Calculated properties

Crystal, Symmetry, Case, Method, Remark, Computed band gap [eV], experiment
Cs2LiYBi2, #115, start: HSE06, GW (G₀W₀@HSE06), -, 2.25, -
PbBi2S4, Pnma, -, r2SCAN+rVV10, -, 1.23, -
Nd2FeO5, C2, -, r2SCAN+U, 4f levels left out, 0.62, -
sphalerite (ZnS), -, "(001) biaxial strain, ε = +1%", GLLB-SC, -, 3.65, "unstrained ZnS (zincblende, F-43m): band gap 3.8 eV (direct)"
CsTlF3, #225, -, GGA-PBE, -, 2.21, -
Lu2NbO5(OH), #4, -, GW (G₀W₀@r2SCAN), -, 5.92, -
Na2Sr3O4, #166, -, HSE, -, 4.72, -
Na3Cu3OTe2, P31m, -, r²SCAN, -, 0.32, -
NaSiON, #29, -, HSE, -, 5.64, -
TaNiPt2, #139, -, r2SCAN+rVV10, -, 0.00, -
Cs2NiAs2, #63, -, HSE, -, 1.59, -
GaP, -, under 1 GPa, HSE06@PBE, -, 2.23, "GaP (cubic, F-43m) at ambient pressure: band gap 2.26 eV (300 K)"
P4O7S, #26, -, HSE, -, 5.10, -
U5Sb4, #193, -, r2SCAN+rVV10, -, 0.00, -
LiLa2CoO6, #148, -, r2SCAN+U, -, 0.91, -
Cs3ZnF5, #215, -, HSE, -, 6.18, -
CsN5, #8, -, HSE, -, 7.61, -
CsAs4F13, #82, -, HSE, -, 6.86, -
PbAl2S4, #66, -, r²SCAN, -, 3.04, -
LiBC2O6, #20, -, HSE, -, 7.87, -
MgO, Fm-3m, -1% biaxial strain in the (110) plane, r2SCAN+rVV10, -, 5.86, unstrained MgO (Fm-3m): band gap 7.8 eV
In2SbI, P63mc, -, PBE+D3(BJ), -, 0.48, -
SiSn, #187, -, PBE0, -, 1.36, -
SrTi2B2O7, R32, "+3% uniaxial strain along [11-20], other dimensions held", GGA-PBEsol, doubtful: the gap is so narrow that the bands may be crossed or inverted, 0.08, -